Compound  Space group  Case  expt.  Theory  Remark  Result
Mg2AgAuIn2Te6  P1  -  -  PBEsol  -  formation energy from the elements -0.38 eV per atom
monoclinic ordered In0.75Al0.25N  #8  holmium-on-indium substitution, 2a site (0.24, 0, 0.91), in equilibrium with the host's decomposition products  -  r2SCAN with HSE06 band edges  -  energy of defect formation with the Fermi level at the gap centre 0.70 eV
(33-1) monoclinic Mg2CdTe3 surface  #9  Mg2CdTe3-terminated, with Mg2CdTe3 beneath, from the bulk band edges  -  HSE06  -  surface ionization energy 6.17 eV
hexagonal Ti6NiGa2  #189  -  -  r2SCAN  -  volume scaling exponent of the magnetic moment 2.92; B 127 GPa
(0001) α-quartz SiO2 surface  -  9.1-Å-thick slab  SiO2 (amorphous): surface ionisation energy = 9.4 eV  PBEsol+D3(BJ)  -  surface ionization energy 8.36 eV
orthorhombic Ag2FeGeSe4  #31  -  -  r2SCAN  -  centroid of the Ag-projected phonon DOS 74 cm-1; centroid of the Fe-projected phonon DOS 170 cm-1; centroid of the Ge-projected phonon DOS 189 cm-1; centroid of the Se-projected phonon DOS 145 cm-1
monoclinic BaSiSe3  #12  -  -  optB86b-vdW  -  computed largest spacing between adjacent energy levels near the Fermi level 2.176 eV; computed energy gap between occupied and unoccupied states 2.176 eV
tetragonal Sc5AgAl4  #123  -  -  r2SCAN  -  Vzz(Ag) -1.18 ×10²¹ V/m²; Ag quadrupolar asymmetry parameter ηQ 0.00
monoclinic CoSc6Te5  #12  -  -  r2SCAN+rVV10  -  average partial charge on cobalt by Bader partitioning -2.57 e; average partial charge on scandium by Bader partitioning 1.53 e; average partial charge on tellurium by Bader partitioning -1.32 e
Tb2O3  P-3m1  -  -  r2SCAN  -  electron effective mass m* 0.81 m0
monoclinic K2TcBr4Cl2  #12  -  -  r2SCAN+rVV10 shifted to the HSE06 gap  -  589 nm refractive index along an indicatrix axis inclined at 48° to a 2.06; refractive index (589 nm, 16° from c) 2.19; refractive index for 589 nm light polarised at an angle of 12° to the b-axis 2.21
orthorhombic ScCoAl  #62  -  -  r2SCAN  -  mean Sc Bader volume 11.1 Å3; mean Co Bader volume 25.0 Å3; mean Al Bader volume 10.7 Å3
orthorhombic Li2Mn3SnO8  #36  -  -  r2SCAN+U  -  mean Li Bader volume 3.0 Å3; mean Mn Bader volume 7.6 Å3; mean Sn Bader volume 10.2 Å3; mean O Bader volume 13.3 Å3
monoclinic AgAuTeSe3  #11  holes  -  HSE06+SOC  -  highest power factor normalised by the relaxation time at 300 K 4.9 ×10¹⁰ W/(m K² s); highest power factor normalised by the relaxation time at 600 K 14 ×10¹⁰ W/(m K² s); highest power factor normalised by the relaxation time at 900 K 25 ×10¹⁰ W/(m K² s)
NiAs-type NiTe  P63/mmc  -  bulk modulus = 103 GPa  PBEsol  -  bulk modulus 119 GPa
orthorhombic FeAl  #74  under an applied pressure of 2 GPa  FeAl (Pm-3m) at ambient pressure: ordered moment = 0 μB (for Fe)  PBEsol  -  DOS within ~0.2 eV of EF 0.852 states/eV per atom; ⟨vF⟩ 2.746 10⁵ m/s; spin polarization P close to the Fermi level -26.93 %; largest atomic spin magnetic moment 1.710 Bohr magnetons
Sr2CmNbO6  P21/c  -  -  r2SCAN  -  ΔE to next VB (same spin) 0.00 eV
monoclinic MnV3O9  #15  -  -  r2SCAN+U  -  C44 17.8 GPa; C55 34.0 GPa; C66 29.1 GPa; C15 -2.8 GPa; C25 4.5 GPa; C35 9.0 GPa
monoclinic ordered ScSe0.5Te0.5  #12  -  -  r2SCAN  -  computed band gap Eg 0.00 eV
Sr2Pt6AlB  R-3m  -  -  r2SCAN  -  unscreened Drude plasma energy 3.63 eV; minimum unscreened ħω_p over polarizations 2.69 eV; position of the lowest plasmon resonance 12.64 eV; plasmonic figure of merit −ε′/ε″ at 633 nm 0.02; solar absorptance of an opaque sample 46 %; T_vis of a 10 nm film 25 %
rhombohedral KSn2Sb2  #166  -  -  r2SCAN+rVV10  with most of the surface rearranged  elongation of the Wulff shape 1.22; weighted surface energy γ̄ (Wulff shape) 0.43 J m-2; formation energy of a 5-nanometer particle -0.144 eV per atom; Wulff crystal sphericity 0.94
BaRh4B  P6/mmm  -  -  r2SCAN  -  shortest Rh–B bond length 2.16 Å; nearest-neighbour Rh–Rh distance 2.69 Å; shortest Ba–Rh bond length 3.15 Å
trigonal ordered Mo0.5W0.5Al5  #149  periodic 1/1 multilayer  -  EAM (force field)  -  Debye temperature derived from elastic moduli 279.9 K
tetragonal TlAlSe2  #140  -  -  HSE06  -  computed smallest direct band-gap energy Eg,dir 1.02 eV; computed Eg (with SOC) 0.79 eV; computed minimum direct band gap with spin-orbit coupling 0.83 eV
tetragonal VCoRh2  #123  -  -  r2SCAN  -  magnetic moment at the V site -1.01 Bohr magnetons; magnetic moment at the Co site 2.03 Bohr magnetons; magnetic moment at the Rh site 0.41 Bohr magnetons
Ba2InSbSe5  Cmc21  -  -  r2SCAN+rVV10 shifted to the HSE06 gap  -  na(589 nm) 3.42; refractive index for 589 nm light polarised parallel to the b-axis 3.02; refractive index along the c axis at 589 nm 3.32
CsHBr2  I4/mcm  +2.25% shear strain between [110] and [001]  -  LDA  -  computed band gap Eg 4.44 eV
wurtzite-stannite MgCu2SiSe4  -  sulfur-on-selenium substitution (site 1 of 3), sublattice concentration 1/16  -  vdW-DF-cx  -  computed largest spacing between adjacent energy levels near the Fermi level 1.123 eV; computed energy gap between occupied and unoccupied states 1.123 eV
Ni12Sn3Sb  P4/mmm  119Sn Mössbauer spectrum  -  r2SCAN  -  average isomer shift relative to CaSnO3 or SnO2 1.40 mm/s
Na(100) [Im-3m]/NbO(100) [Pm-3m] junction  -  -  -  r2SCAN+rVV10  -  interfacial work of separation 1.27 J m-2; d_min (film–substrate) 2.46 Å; work function difference (Na minus NbO) -0.385 eV
orthorhombic Ca2Mn2O5  #55  -  -  r2SCAN  -  T_MFA 572 K; ΘCW -405 K; largest spin-wave velocity 26 km/s
Cu6Sn5  C2/c  -  -  r2SCAN+D3  -  C33 158 GPa; C44 40.3 GPa; C66 45.2 GPa